DFT results

Formula & Space group & Case & Theory & Remark & Result & experimental value \\
\hline
rucklidgeite (Bi$_2$PbTe$_4$) & R$\bar{3}$m & - & strained cells' levels (r2SCAN, without spin-orbit coupling) & - & deformation potential Ξ of the conduction band 3.7 eV & - \\
AgCd2AlO4 & I-42m & Sm on Cd's site & hybrid DFT (HSE06) & 4f levels left out & trap level E$_t$ − E$_v$ (+/0) 1.34 eV; donor ionization energy (+/0) 0.02 eV & - \\
In$_2$AlAg$_3$Te$_6$ & C2 & - & SevenNet-0 (machine-learned potential) & - & softest optical mode frequency at q = 0 (negative if unstable) 33.52 cm-1 & - \\
Sn$_2$Zn$_2$Mg$_2$Ba & R$\bar{3}$m & - & DFT (r2SCAN) & - & R(450 nm) 62 %; R(550 nm) 59 %; R(633 nm) 55 %; R(650 nm) 55 % & - \\
V$_3$SrO$_7$ & Pnma & at T = 600 K & r2SCAN+U & - & κ$_{lat}$ (a axis) 1.1 W/(m·K); lattice thermal conductivity κ$_l$ in the b direction 2.6 W/(m·K); lattice thermal conductivity κ$_l$ in the c direction 2.0 W/(m·K) & - \\
kesterite SnBeCu$_2$Se$_4$ & - & $\mathrm{Al_{Be}}$ center, in the growth environment that most promotes this defect & r2SCAN with HSE06 band edges & - & ΔH$_f$ (E$_F$ = E$_{VBM}$ + E$_g$/2) 0.29 eV & - \\
Mg6Au5Ge & Cmmm & - & DFT (r2SCAN) & - & calculated band gap 0.00 eV & - \\
Cr$_2$O$_3$ (01$\bar{1}$2)/ZnO (10$\bar{1}$0) & - & - & r2SCAN+rVV10 with HSE06 band edges & - & valence band offset of Cr$_2$O$_3$ with respect to ZnO -0.144 eV; conduction band offset of Cr$_2$O$_3$ with respect to ZnO 1.88 eV & - \\
Ba2Cu2S3 & C2/m & - & r2SCAN+SOC & - & spin splitting of the valence band 0.00 meV; α (VB spin splitting) 0.00 eV Å; spin splitting Δ$_{CB}$ 0.00 meV; spin-splitting parameter α of the conduction band 0.00 eV Å & - \\
AlCa$_3$P$_3$ & Pnma & - & DFT (r2SCAN) & - & energy above the convex hull 0.0 meV atom⁻¹; crystal binding energy relative to isolated atoms 4.13 eV/atom; mass density 2.50 g cm⁻³ & - \\
Ga$_2$Cu$_4$Y$_3$ & C2/m & - & DFT (r2SCAN) & - & CIELAB lightness L* 81; a* (CIELAB colour) -1; CIELAB b* (+ yellow, − blue) 24; CIELAB chroma 24 & - \\
cubic SnBaO$_3$ & - & at T = 300 K & DFT (r2SCAN) & - & 50% quantile of the κ$_L$-weighted phonon frequency distribution for a 100 nm grain size 140 cm-1; 90% quantile of the κ$_L$-weighted phonon frequency distribution for a 100 nm grain size 294 cm-1 & - \\
4H-SiC & - & - & DFT (r2SCAN) & - & mean LO phonon frequency ω$_{LO}$ 121 meV & - \\
BPBr$_6$ & Pnma & - & r2SCAN+rVV10 & - & electron DOS mass m$_{de}$ 2.4 m_0; N$_c$ at 300 K 9.3e+19 per cm³; energy distance from the lowest conduction band to the next 0.00 eV; hole mass 7.3 m_0; m$_h$* (DOS) 11 m_0; effective valence band density of states (300 K) 9.4e+20 per cm³ & - \\
ScAuO$_2$ & R$\bar{3}$m & - & hybrid DFT (HSE06) & - & calculated smallest direct band-gap energy E$_g$,dir 2.95 eV; mass density 8.23 g cm⁻³; energy relative to the most stable decomposition products 18 meV atom⁻¹ & - \\
Cs2LiInCl6 & Fm-3m & - & optPBE-vdW & - & formation energy from the elements -1.90 eV/atom & - \\
ZrSe$_2$ & P6$_3$mc & $\mathrm{S_{Se}}$ center (site 2 of 2), on 1 of 16 sublattice sites & r2SCAN+rVV10 & - & calculated maximum gap around the Fermi energy 0.761 eV; calculated energy gap between occupied and unoccupied states 0.761 eV & undoped ZrSe2 (1T, P-3m1): band gap = 1.2 eV \\
MnNd$_4$OSe$_6$ & P6$_3$mc & - & DFT (r2SCAN) & 4f levels left out & energy above the convex hull 18 meV atom⁻¹; mass density 6.56 g cm⁻³; total moment (4f moments not included) 0.00 μB per formula unit & - \\
Cu$_2$MgY$_3$ & P4/mmm & - & DFT (r2SCAN) & - & R(450 nm) 47 %; R(550 nm) 54 %; R(633 nm) 53 %; R(650 nm) 56 % & - \\
Ga$_4$Pt$_4$Sr$_3$ & I$\bar{4}$3m & - & DFT (r2SCAN) & - & Pt 5d orbital occupancy per atom 9.1; DOS-weighted average of E − E$_F$ over occupied Pt 5d states -3.42 eV; Ga 4s orbital occupancy per atom 1.4; DOS-weighted average of E − E$_F$ over occupied Ga 4s states -6.47 eV; Ga 4p orbital occupancy per atom 2.5; DOS-weighted average of E − E$_F$ over occupied Ga 4p states -2.73 eV & - \\
Ru$_2$WTa$_3$ & - & thin film exposing the (101) face, ~9 Å slab cut parallel to {310} of the cubic parent structure, with Pt occupying the outermost Ru sites & optB88-vdW & - & calculated band gap 0.00 eV & - \\
C$_6$Al$_2$Cl$_{10}$N$_2$S$_4$ & P$\bar{1}$ & uniaxially strained by -1% along [001] & rVV10 & - & calculated smallest direct gap 0.737 eV & - \\
KMgH$_9$C$_2$O$_{10}$ & P$\bar{1}$ & - & DFT (r2SCAN) & - & hole effective mass m$_h$* at 44° from [100] 11 m_0; effective hole mass along a direction tilted 44° from the normal to the b–c plane 33 m_0 & - \\
rhombohedral NbKO$_3$ & R3m & - & DFT (r2SCAN) & - & mean LO phonon frequency ω$_{LO}$ 88 meV & - \\
SnIr$_2$Ta$_2$Si & Pm & - & DFT (r2SCAN) & - & formation energy from the elements -0.70 eV/atom & - \\
Bi$_2$AlBa & P4/nmm & - & r2SCAN+rVV10 & - & volume-specific absorption cross-section σ$_{abs}$/V of a small sphere in H₂O (400–700 nm) 16 μm²/μm³; volume-specific absorption cross-section σ$_{abs}$/V of a small sphere in H₂O (700–1350 nm) 10 μm²/μm³ & - \\
PbLi$_8$O$_6$ & R$\bar{3}$ & - & DFT (r2SCAN) & - & B/G 1.62; speed of sound (longitudinal) 6.18 km s⁻¹; sound velocity v$_T$ (shear mode) 3.60 km s⁻¹; Debye sound velocity v$_D$ 3.99 km s⁻¹; Debye temperature θ$_D$ 568 K; theoretical minimum κ$_L$ 1.7 W/(m·K) & - \\
LuO$_2$H$_2$Cl & P2$_1$/m & - & r2SCAN+rVV10 & - & band-gap shift per unit pressure -5.9 meV/GPa; calculated derivative of the band gap with respect to ln V 0.36 eV; calculated a$_V$ (lowest direct gap) 0.36 eV; inverse volume compressibility 61.2 GPa & - \\
NbHfN$_2$ & Fd$\bar{3}$m & - & DFT-PBEsol & - & volume 11.0 Å^3/atom & - \\
fluorite-type In$_2$Au & - & $\mathrm{Y_{In}}$ center, on 1 of 16 sublattice sites & DFT (r2SCAN) & doubtful & substitutional energy -1.09 eV & - \\
AuCoNa$_2$O$_4$ & Amm2 & - & hybrid DFT (HSE06) & - & largest sphere-integrated Co moment magnitude 1.68 μB & - \\
Au$_3$PdBa$_3$ & Imm2 & - & DFT (r2SCAN) & - & volume 30.9 Å^3/atom & - \\